DFT results

Crystal, Symmetry, System, Functional, Remark, Result, lab value
Sn2TiS3Se3, "P3m1, trigonal", biaxially strained by +1.6% in the (0001) plane, PBE+D3(BJ), -, total energy per atom referenced to zero strain 4.515 meV atom⁻¹; average in-plane stress (tensile positive) 2.116 GPa, -
MgZn2O3 (magnesium zinc oxide), "I-4m2, tetragonal", biaxially strained by -1% in the (100) plane, GGA-PBEsol, -, total energy per atom referenced to zero strain 1.712 meV atom⁻¹; average in-plane stress (tensile positive) -2.129 GPa, -
LiMg2AlSe4 (lithium magnesium aluminum selenide), "I-4, tetragonal", -, HSEsol, -, average volume per atom 24.2 Å^3/atom, -
Ni2P (nickel phosphide), "Fm-3m, cubic", -, "r2SCAN, for the best-conducting or the mean polarisation", above a zero of ε1 at 2.13 eV that is too damped to count, Epl of the lowest plasmon mode (best-conducting or average polarization) 21.64 eV, -
Ti4Nb2O7 (titanium niobium oxide), "I4/mmm, tetragonal", -, r²SCAN, -, density ρ 5.72 g/cm³; cohesive energy per atom 6.72 eV per atom; N(EF) 0.25 per eV per atom, -
In2BP3, I-4m2, -, PET-OMat-S (machine-learned potential), without LO-TO splitting, top zone-centre optical mode 585 1/cm, -
InF3·3H2O, "Pc, monoclinic", -, r2SCAN+rVV10, -, average volume per atom 9.8 Å^3/atom, -
rock-salt SnTe, Fm-3m, "(001) surface, 12.8 Å film", HSEsol, "doubtful: the step to a band edge, which was taken from another method's bands, may not hold here", computed band gap Eg 0.86 eV, bulk SnTe (Fm-3m): band gap = 0.18 eV
Hf2TiCN2, P-3m1, on the lattice of Hf2ZrCN2, PW91, -, computed band gap Eg 0.00 eV, -
brizziite (NaSbO3), -, -, r²SCAN, -, formation enthalpy -1.79 eV per atom, -
CrSb2S4Br, "C2/m, monoclinic", -, r2SCAN+rVV10, -, me* 1.43 m₀, -
KGeSiH, "P3m1, trigonal", -, "r2SCAN with independent particles and r2SCAN's gap, where absorption reaches 1 per μm", "by direct transitions alone, 0.14 eV above the indirect gap", E(α = 1 μm⁻¹) 1.42 eV, -
Cs2SiF6, "P-3m1, trigonal", -, r2SCAN0, -, computed Eg (direct) 10.87 eV; density ρ 4.37 g/cm³, -
Rb2Te2S, "Cc, monoclinic", -, r²SCAN, -, average volume per atom 38.0 Å^3/atom, -
antifluorite Na2O, -, [001] axis strained uniaxially by -3%, GGA-PBEsol, -, softest optical mode frequency at q = 0 (negative if unstable) 237.4 1/cm; average lattice thermal conductivity at 300 K 8.980 W/(m K); in-plane (⊥ c) lattice thermal conductivity at 300 K 9.350 W/(m K); phonon thermal conductivity along the c-axis at 300 K 8.242 W/(m K); average κL at 300 K (isotopically pure) 8.982 W/(m K), -
Th3RhAl5 intermetallic, "P-62m, hexagonal", -, r²SCAN, -, density ρ 7.79 g/cm³; E_hull (compound itself excluded from the hull) 37 meV atom⁻¹; cohesive energy per atom 5.19 eV per atom; N(EF) 0.36 per eV per atom, -
CuFeS2 (copper iron sulfide), "P-42m, tetragonal", -, r²SCAN, -, average volume per atom 19.0 Å^3/atom, CuFeS2 (I-42d): volume = 18.22 Å³/atom (diffraction)
LiPdAl2, Fm-3m, -, r²SCAN, -, density ρ 4.99 g/cm³; cohesive energy per atom 3.87 eV per atom; N(EF) 0.22 per eV per atom, -
SrI2O6, "P-3, trigonal", -, r2SCAN+rVV10, -, energy of exfoliation 47.2 meV/Å²; exfoliation energy without dispersion correction 30.6 meV/Å², -
HgAl2O4 (mercury aluminum oxide), "Fd-3m, cubic", -, r²SCAN, -, magnetic moment per atom 0.00 μ_B/atom, -
TlFe3Te3, P63/m, -, r²SCAN, -, density ρ 7.62 g/cm³; cohesive energy per atom 3.37 eV per atom, -
SnPb3Te4 (tin lead telluride), "R3m, rhombohedral", -, GGA-PBEsol, -, computed band gap Eg 0.00 eV, -
Na3Cu2As2 (sodium copper arsenide), "Pm, monoclinic", -, r²SCAN, -, formation enthalpy -0.28 eV per atom, -
Ni2ScRuO6, R3, "double counting: following, kelvin: 600", "PBEsol+DMFT at 600 K, paramagnetic", -, paramagnetic bandgap Eg calculated with DMFT 1.6 eV; maximum single-axis long-lived local moment of the paramagnetic phase from DMFT 2.6 μB; max. local √⟨m_z²⟩ (DMFT) 2.81 μB, -